Crystal	Space group	System	measured	Functional	Static dielectric constant κ
LiAlSe2	Pna21	-	-	r²SCAN	6.9
Zn2GeO4	#121	in the unit cell of Zn2SiO4	unstrained Zn2GeO4 (R-3): static permittivity 7.02 (polycrystal, infrared dispersion analysis)	PBEsol	7.5
Sb2TeSe2	#160	-	-	r2SCAN and r2SCAN+rVV10	128.0
In2CdS4	#227	-	static permittivity 17	B3LYP	13.8